First-principles data

At the PBEsol level, In₂ScN₃ in P3̄m1, No. 164 shows a θD from the mean sound velocity of 561.4 K.
According to PBEsol, γ-CuTi-type TiAg has a θD from the mean sound velocity of 314.3 K.
According to PBEsol, monoclinic ZrO2 in P21/c (at 3 GPa) has a θD from the mean sound velocity of 584.1 K.
In the lab, PbTiO3 (P4mm) at ambient pressure shows a Debye temperature of 337 K (polycrystal, calorimetric, specific heat). At the PBEsol level, PbTiO3 in P4mm (at 12 GPa) shows a θD from the mean sound velocity of 473.2 K.
When GeTe (R3m) is measured, the Debye temperature is 205 K (trigonal, distorted NaCl, calorimetric, three-dimensional Debye fit, 50 K to room temperature). At the PBEsol level, alpha-GeTe in R3m shows a θD from the mean sound velocity of 253.4 K.
According to PBEsol, ScInGaN₃ in P3m1, No. 156 has a θD from the mean sound velocity of 588.3 K.
According to PBEsol, MgGeN₂ in R3m, No. 160 (+1.5% equibiaxial strain in (0001)) has a θD from the mean sound velocity of 575.7 K.
At the PBEsol level, Mo₃Ni in Pm3̄m, No. 221 shows a θD from the mean sound velocity of 404.0 K.
According to SevenNet-0 (machine-learned potential), CaMgNi₄O₈ in I4̄, No. 82 has a θD from the mean sound velocity of 323.1 K.
At the PBEsol level, TaWTiRu in F4̄3m, No. 216 (using the TaWMoRu cell parameters) shows a θD from the mean sound velocity of 326.4 K.
According to PBEsol, Mo₂RhPt in P4mm, No. 99 has a θD from the mean sound velocity of 372.8 K.
Experiment gives FeSe2 (Pnnm) a Debye temperature of 366 K (calorimetric). According to PBEsol, ferroselite (FeSe₂) has a θD from the mean sound velocity of 486.2 K.
As measured, Zr (hexagonal, P63/mmc) has a Debye temperature of 290 K. According to optB88-vdW, Zr in Fm3̄m, No. 225 has a θD from the mean sound velocity of 257.6 K.
At the r2SCAN level, PdPtGe in I-4m2 shows a θD from the mean sound velocity of 245.7 K.
At the PBEsol level, rhombohedral Al₄C₃ (at a pressure of 5 GPa) shows a θD from the mean sound velocity of 921.1 K.
As measured, Ti (P63/mmc) at ambient pressure has a Debye temperature of 420 K (compiled low-temperature limit). According to PBEsol, α-Ti (at a pressure of 10 GPa) has a θD from the mean sound velocity of 402.3 K.
At the PBEsol level, Cu₂RhPt in P4mm, No. 99 shows a θD from the mean sound velocity of 350.7 K.
According to MACE-MPA-0 (machine-learned potential), SnGeSi4O12 in C2 has a θD from the mean sound velocity of 421.1 K.
At the r2SCAN level, PtAu in P4/mmm shows a θD from the mean sound velocity of 171.2 K.
According to PBEsol, Ti₂CO in R3̄m, No. 166 has a θD from the mean sound velocity of 817.3 K.
At the PBEsol level, ScS in P6₃/mmc, No. 194 shows a θD from the mean sound velocity of 548.9 K.
At the PBEsol level, InAlN₂ in P3m1, No. 156 shows a θD from the mean sound velocity of 528.8 K.
At the PBE level, BeZnS₂ in P4̄m2, No. 115 shows a θD from the mean sound velocity of 471.6 K.
According to PET-OMAD-S (machine-learned potential), NbP₂ in C2/m, No. 12 has a θD from the mean sound velocity of 532.4 K.